optB88-vdW gives K2NiF4-type barium orthostannate (-0.5% strain applied along the [001] axis) a calculated smallest direct gap of 3.259 eV. DFT-PBEsol predicts that rhombohedral thallium molybdenum oxide (Tl6MoO12) [R-3, no. 148] has a calculated smallest direct gap of 0.329 eV. DFT-PBEsol gives orthorhombic Cd3GeS3Te [Amm2, no. 38] (-4.5% equibiaxial strain in (001)) a calculated smallest direct gap of 1.369 eV. DD-r2SCANH predicts that tetragonal CdSiAs2 (cadmium silicon arsenide) [I-42d, no. 122] (same cell size and shape as ZnSiAs2) has a calculated smallest direct gap of 1.929 eV. Experimentally, unstrained CdSiAs2 (I-42d) has a band gap of 1.6 eV. DFT (r2SCAN) gives cubic Rb2AgBiCl6 (rubidium silver bismuth chloride) [Fm-3m, no. 225] (same cell size and shape as Cs2AgBiCl6) a calculated smallest direct gap of 3.173 eV. hybrid DFT (HSE06) gives monoclinic ordered In0.8Al0.1Ga0.1P0.6Sb0.4 [C2, no. 5] a calculated smallest direct gap of 0.591 eV. HSE06+D3 gives COS [R3m] a calculated smallest direct gap of 6.371 eV, an isotropic shear modulus μ (Hill approximation) of 2.65 GPa, a VRH Young's modulus of 6.73 GPa, an elastic stiffness constant C11 of 7.78 GPa, an elastic stiffness constant C12 of 3.43 GPa and an elastic stiffness constant C13 of 0.66 GPa. DD-r2SCANH predicts that C10H4O2Se4 [P-1] (on the lattice of C10H4O2S4) has a calculated smallest direct gap of 1.936 eV. hybrid DFT (HSE06) predicts that tetragonal AsNb9O25 [P4/n, no. 85] (-3% strain applied along the [110] axis) has a calculated smallest direct gap of 3.892 eV, a harmonic average of the effective mass of holes over crystal directions of 3.770 mₑ, a total energy per atom referenced to zero strain of 8.787 meV atom⁻¹ and a uniaxial normal stress (compression negative) of -6.941 GPa. DFT-PBEsol gives La3CuPbS7 [P63] a calculated smallest direct gap of 0.763 eV. HSE12 gives 4H-ZnS [P63mc] (-1% uniaxial strain along [11-20]) a calculated smallest direct gap of 3.769 eV. In the lab, unstrained ZnS (4H, P63mc) shows a band gap of 3.85 eV. HISS predicts that tetragonal Ca3Al2O6 (tricalcium aluminate) [I4/mmm, no. 139] has a calculated smallest direct gap of 5.213 eV and a harmonic average of the effective mass of holes over crystal directions of 0.993 mₑ. hybrid DFT (HSE06) predicts that Li2MgZnBi2 [P-4m2] (on the lattice of Li2MgZnSb2) has a calculated smallest direct gap of 0.662 eV. HSE06+D3(BJ) gives AuAlS2 [Ibam] a calculated smallest direct gap of 2.476 eV and a harmonic average of the effective mass of holes over crystal directions of 0.286 mₑ. HISS+SOC gives a (11-20) slab of rhombohedral KBrF6 (potassium hexafluorobromate) [R-3m, no. 166] (film thickness 11.5 Å) a calculated smallest direct gap of 5.439 eV. hybrid DFT (HSE06) predicts that monoclinic gallium hafnium oxide (Ga2Hf2O7) [C2/m, no. 12] has a calculated smallest direct gap of 4.556 eV and a harmonic average of the effective mass of holes over crystal directions of 1.713 mₑ. r2SCANh gives monoclinic CaGa2Se2Te2 [C2, no. 5] a calculated smallest direct gap of 2.824 eV. r2SCAN+D4 predicts that tetragonal ordered MgS0.25Se0.5Te0.25 [P-4m2, no. 115] has a calculated smallest direct gap of 2.793 eV. WC gives rhombohedral O12Sc6Te [R-3, no. 148] (under 4 GPa) a calculated smallest direct gap of 3.902 eV. GW (G0W0 from PBEsol) predicts that anatase hafnium oxide has a calculated smallest direct gap of 6.743 eV. Experiment gives HfO2 (monoclinic, P21/c) a smallest direct gap of 5.61 eV (powder, 300 K, diffuse reflectance). r2SCAN+D3(BJ) predicts that PbCl4 [I-42m] (at 1.5 GPa) has a calculated smallest direct gap of 1.776 eV. r2SCAN+SOC gives a (100) slab of tetragonal strontium scandium antimonide (SrScSb) [P4/nmm, no. 129] (film thickness 4.5 Å) (remark: doubtful: the gap is so narrow that the bands may be crossed or inverted) a calculated smallest direct gap of 0.159 eV. SCAN predicts that YCuS2 [P3m1] (on the lattice of YCuSe2) has a calculated smallest direct gap of 1.981 eV. HISS predicts that Pb3ZnSSe3 [Cm] (on the lattice of Pb3CdSSe3) has a calculated smallest direct gap of 1.296 eV. DFT (r2SCAN) gives rhombohedral ordered Cd0.8Zn0.2S0.4Te0.6 [R3m, no. 160] a calculated smallest direct gap of 0.558 eV. optPBE-vdW predicts that rhombohedral BaPtF6 (barium hexafluoroplatinate) [R-3m, no. 166] has a calculated smallest direct gap of 2.404 eV. hybrid DFT (HSE06) predicts that tetragonal Ag2HgSiTe4 [I-42m, no. 121] has a calculated smallest direct gap of 0.677 eV. GLLB-SC predicts that monoclinic hafnium tin platinum sulfide (HfSn2PtS8) [C2/m, no. 12] (+3% equibiaxial strain in (100)) has a calculated smallest direct gap of 1.660 eV. DFT-PBEsol predicts that rhombohedral Lu2S3 (lutetium sulfide) [R-3m, no. 166] has a calculated smallest direct gap of 2.540 eV. PBEsol+D3(BJ) predicts that K2HOCl [P21/m] (+2% uniaxial strain along [001]) has a calculated smallest direct gap of 3.767 eV. r2SCAN0 gives cubic magnesium tin oxide (Mg3SnO) [Pm-3m, no. 221] a calculated smallest direct gap of 0.847 eV. ωB97X predicts that ZrSnPtS6 [P3m1] has a calculated smallest direct gap of 6.552 eV.